Calculated properties

At the r2SCAN+rVV10 level, LiAg2CuBr4 (Pmn2_1) shows a mean electron mass of 0.29 m_e.
According to r2SCAN, X2 phase Y2SiO5 (+2% biaxial strain in the (001) plane) has a lattice constant a of 14.73 Å, a lattice constant b of 6.876 Å, a lattice constant c of 10.36 Å, a density of 4.305 g/cm³, a mean distance to the nearest neighbour of 1.854 Å and a shortest distance from Y to its first shell of neighbours of 2.214 Å. When Y2SiO5 (C2/c) is measured, a = 14.406, b = 6.728, c = 10.421 Å (diffraction, on the paper's own axes). When unstrained Y2SiO5 (C2/c) is measured, the density is 4.44 g/cm³ (single crystal, X-ray density, X-ray diffraction).
At the r2SCAN level, Nb4InSnC2 (P-6m2) shows a colour CIELAB (L*) of 74, a colour CIELAB (a*) of 2, a colour CIELAB (b*) of -3 and a colour CIELAB (C*) of 4.
At the r2SCAN level, RbSnBi (P6_3mc) shows an energy of formation of -0.35 eV/atom.
According to r2SCAN, YSc5In6 (Immm) has a bulk modulus of 69 GPa.
According to r2SCAN+U, Ac3NiAl2O9 (P-3m1) has a nearest neighbours (Al–O) of 1.91 Å, a nearest neighbours (Ni–O) of 1.99 Å and a nearest neighbours (Ac–O) of 2.71 Å.
At the PBEsol level, Au2Pt7 (P-31m) shows a lowest optical phonon at the zone centre (negative if imaginary) of 65.54 cm⁻¹.
According to HSE06, AlH2Cl3 (Cmcm) has a computed band gap of 5.73 eV.
At the r2SCAN with HSE06 band edges level, V on Ti's site in Ruddlesden–Popper Sr3Ti2O7 (I4/mmm) (in the growth that favours it most) shows a formation energy with Fermi level at valence band top (charge -1) of 2.96 eV.
According to LDA, CdMoTeO6 (P-421m) has an energy of formation of -1.76 eV/atom.
According to r2SCAN, W2IrNi (Pmm2) (+1.5% uniaxial strain along [100]) has a lattice constant a of 2.768 Å, a lattice constant b of 4.335 Å, a lattice constant c of 4.731 Å, a density of 18.09 g/cm³, a mean distance to the nearest neighbour of 2.671 Å and a shortest distance from W to its first shell of neighbours of 2.660 Å.
According to r2SCAN, Ba2BiMgO6 (Fm-3m) has a highest NQR line (O) of 1.33 MHz.
At the r2SCAN+U level, Li5MnCl8 (Cmmm) shows a mean Bader basin volume (Li) of 3.6 Å³, a mean Bader basin volume (Mn) of 9.4 Å³ and a mean Bader basin volume (Cl) of 30.1 Å³.
At the r2SCAN, harmonic level, TmCo3Be2 (P6/mmm) shows a top of the phonon spectrum by r2SCAN of 574 cm⁻¹, a lowest phonon among the waves that double the cell (negative if imaginary) by r2SCAN of 53 cm⁻¹, a ratio of the lowest phonon gap's upper edge to its lower (1 if there is no gap) by r2SCAN of 1.2 and a harmonic heat capacity per volume at 298 K by r2SCAN of 2.866 MJ/(m³·K).
According to SOGGA, In2Al2PSb3 (P3m1) has an energy of formation of -0.04 eV/atom.
At the r2SCAN level, Au3Pd2 (I4/mmm) shows a density of 16.26 g/cm³, a mean distance to the nearest neighbour of 2.824 Å, a lattice constant a of 2.866 Å, a lattice constant c of 19.98 Å and a mean distance from the Pd site to its 12 nearest neighbours of 2.840 Å.
At the a dielectric-dependent hybrid + SOC level, the junction between β-Al0.5In0.25Ga1.25O3 and β-Al0.5In0.5GaO3, coherently strained to (010)-oriented β-Ga2O3 shows an electron barrier from the first layer into the second of -0.346 eV, a computed first layer's gap of 5.17 eV and a computed second layer's gap of 4.69 eV.
At the r2SCAN level, TiAuSn (P63mc) shows a bulk modulus of 88 GPa.
At the r2SCAN level, the (111) surface of Ge3Te4S2 (Fdd2) shows a surface energy of 0.11 J/m2.
At the r2SCAN level, PdCu2Al3 (P4/mmm) shows a bulk modulus of 146 GPa.
At the r2SCAN level, a (2-10) slab of Lu4Hf3O12 (P-1) shows a surface energy of 1.23 J/m2.
According to r2SCAN with HSE06 band edges, a Te self-interstitial in zincospiroffite (Zn2Te3O8) (remark: further charges may be stable) has a unpaired electrons (charge +4) of 0.00, a unpaired electrons (charge +2) of 0.00, a unpaired electrons (charge 0) of 0.00, a unpaired electrons (charge -1) of 1 and a unpaired electrons (charge -2) of 0.00.
According to PBEsol, Ba2GeAl (R3m) has a lowest optical phonon at the zone centre (negative if imaginary) of 61.76 cm⁻¹, a resistivity from phonons at 300 K (in the basal plane) of 51.65 μΩ cm, a resistivity from phonons at 300 K (along c) of 125.3 μΩ cm, an electron-phonon coupling constant λ of 0.515 and an electrons' mean free path at 300 K of 4.285 nm.
According to HSE06, a Sn atom occupying a Hf lattice site next to a Ta atom occupying a Hf lattice site in m-HfO2 has a transition level above valence band (+1/-1) of 4.29 eV and a transition level below conduction band (+1/-1) of 1.40 eV.